| compound | symmetry | case | method | remark | result | measured |
|---|---|---|---|---|---|---|
| In2VBr4 | Pbam | - | r²SCAN+U+rVV10 | - | hole effective density of states (Nv) at 300 K 7.1e+18 cm⁻³; E(VB) − E(VB−1) in the spin channel of the valence-band maximum 0.06 eV; energy separation between the spin-up and spin-down valence-band maxima 0.60 eV | - |
| Zr12In3Ga | P4/mmm | - | r²SCAN | - | optical reflectivity R at 450 nm 53 %; optical reflectivity R at 550 nm 57 %; optical reflectivity R at 633 nm 56 %; optical reflectivity R at 650 nm 56 % | - |
| GaAl4Sb5 | Imm2 | - | r²SCAN | - | lattice thermal conductivity along the most conductive direction at 300 K (BTE, r2SCAN) 42.77 W/m·K | - |
| A15 W3Si | - | - | r²SCAN | - | real permittivity ε′ at 633 nm 15; absorptive part ε_2 of the complex permittivity for 633 nm light 24 | - |
| KTl2WF6 | P2_1/c | - | r²SCAN+U | - | minimum tungsten–fluorine bond distance d_min 2.08 angstrom; minimum potassium–fluorine bond distance d_min 2.58 angstrom; minimum thallium–fluorine bond distance d_min 2.77 angstrom | - |
| Na5Au10Ga16 | P6_3/m | (10-11) facet | r²SCAN | - | surface energy γ 0.73 J/m² | - |
| epsilon-bismuth oxide | - | - | r²SCAN | - | a 5.082 angstrom; unit-cell edge length b 12.69 angstrom; lattice parameter c 5.604 angstrom; mass per unit volume 8.561 g/cm^3; mean nearest-neighbour (NN) spacing 2.118 angstrom | a = 4.955, b = 12.73, c = 5.585 Å (293 K, diffraction, on the paper's own axes); Bi2O3 (α (bismite), P21/c): density 9.371 g/cm³ (298 K, X-ray density) |
| Bi4As2S3 | P-3m1 | positive charge carriers (holes) | r²SCAN with spin–orbit coupling | The undoped crystal's own electrons and holes change the coefficient by 10 μV/K or more up to 10¹⁹ per cm³ at 300 K, up to 10²⁰ at 600 K and up to 10²⁰ at 900 K, and the second set's often at heavier doping and lower temperature too. Those values hang on the gap, and on giving electrons and holes the same relaxation time. r2SCAN usually makes a gap too narrow. HSE06 gives these bands a gap of 0.10 eV | thermopower S with 1e+18 carriers/cm³ at 300 K 69 μV K⁻¹; thermopower S with 1e+19 carriers/cm³ at 300 K 191 μV K⁻¹; thermopower S with 1e+20 carriers/cm³ at 300 K 153 μV K⁻¹; thermopower S with 1e+21 carriers/cm³ at 300 K 68 μV K⁻¹ | - |
| CuNpO4 | P2_1/c | - | r²SCAN+U | - | E_hull 0.0 meV per atom; mass per unit volume 7.83 g/cm^3; ΔE_f with SOC -2.376 eV per atom | - |
| Cu3AsSe4 | P-43m | - | r²SCAN | - | barycentre of the filled part of the Se 4p band referenced to the Fermi energy -3.74 eV | - |
| Zn3InGaO6 | Cm | - | r²SCAN | - | 11 component of the elastic stiffness tensor in Voigt notation 214 GPa; 12 component of the elastic stiffness tensor in Voigt notation 124 GPa; 13 component of the elastic stiffness tensor in Voigt notation 122 GPa; 22 component of the elastic stiffness tensor in Voigt notation 248 GPa; 23 component of the elastic stiffness tensor in Voigt notation 139 GPa; 33 component of the elastic stiffness tensor in Voigt notation 241 GPa | - |
| C17H14FeO3 | P-1 | - | r²SCAN+rVV10 | - | number of electrons in occupied 2p states per O atom 4.4; occupied O 2p band centre relative to the VBM -6.58 eV | - |